Simulation summary

formula  space group  case  method  remark  result  observed
TiSn2S4Se2  #8  sheet, 1 monolayer  MACE-MPA-0+D3(BJ) (machine-learned potential)  -  cleavage energy Ecl 0.46 J/m²  -
AgBiPCl  #160  sheet, 3L  PBEsol+D3  -  cleavage energy Ecl 1.44 J/m²  -
spinel ZnSc2S4  -  gap: HSE06, wavelength: 589, thickness: 500  r²SCAN+rVV10 with independent particles and HSE06's gap, at 589 nm  -  refractive index at 589 nm 2.74; birefringence at 589 nm 0.000  -
KIr2As2  I4/mmm  -  r²SCAN+rVV10, from the Fermi surface  -  average plasma frequency ωp 3.48 eV  -
BaUO2Br5F  #1  -  DFT (r2SCAN)  -  net spin moment 0.00 Bohr magnetons per atom  -
VCrO2Br2  -  sheet  HSEsol  -  largest local magnetic moment (spin contribution) 2.988 μ_B  -
ScSbSe2Te  #160  sheet, 2L  PBE+D3(BJ)  doubtful  WF 5.55 eV  -
WSiC2  #115  -  vdW-DF-cx  -  density of electronic states g(E) within roughly 0.2 eV on either side of the Fermi level 0.484 states/eV per atom  -
ZrPtGe  #216  -  GW (G₀W₀@PBEsol)  -  calculated bandgap 1.51 eV  -
SrZrPd2As2  #160  -  DFT-PBEsol  -  atomic volume 21.4 Å³/atom  -
YScN2  P4/mmm  (110) surface, 11.8 Å film  DFT-PBE  -  surface energy 0.90 J/m²  -
kagome FeSn  P6/mmm  -  DFT-PBE  -  volumetric mass density 8.04 g/cm³; ΔE vs. competing phases 4 meV/atom; energy of cohesion 4.04 eV per atom; density of states at the Fermi level 0.90 per eV per atom  -
black arsenic  -  sheet, 2L  r²SCAN+D3(BJ)  -  VBM depth below vacuum 4.63 eV  -
L12 LaPd3  Pm-3m  -  DFT (r2SCAN)  -  bulk modulus K 119 GPa  -
LiMnSb  #93  -  r²SCAN+rVV10  -  net spin moment 0.00 Bohr magnetons per atom  -
LiCa2SiN3  C2/m  -  r²SCAN, of the electrons alone, at long wavelengths  -  n 2.184; linear birefringence 0.068  -
cobalt ditelluride  -  sheet  rev-vdW-DF2  -  density of electronic states g(E) within roughly 0.2 eV on either side of the Fermi level 0.609 states/eV per atom  -
Rb2NiP2  #63  -  DFT (r2SCAN)  -  volumetric mass density 3.53 g/cm³; ΔE vs. competing phases 234 meV/atom; energy of cohesion 2.92 eV per atom; density of states at the Fermi level 0.47 per eV per atom  -
Au3In2Sn4  #156  -  DFT (r2SCAN)  -  formation energy -0.14 eV per atom  -
CaEuNH  #186  -  BEEF-vdW  -  volumetric mass density 5.00 g/cm³  -
(AsCl4)(BCl4)  #111  -  r²SCAN+D4  -  net spin moment 0.00 Bohr magnetons per atom  -
LiSn  Pm-3m  -  r²SCAN+rVV10  -  atomic volume 19.8 Å³/atom  LiSn (P2/m): volume = 20.53 Å³/atom (diffraction)
KNa2BAs2  #139  -  r²SCAN+rVV10  -  lowest optical phonon frequency at Γ 48 cm^-1; highest Γ-point phonon frequency including LO–TO splitting 1074 cm^-1  -
CuAu-I Ga0.5Al0.5As  -  -  G₀W₀@r²SCAN  -  min. Eg^dir (G0W0, r2SCAN start) 2.21 eV; Eg,dir − Eg (G0W0 on r2SCAN) 0.08 eV  -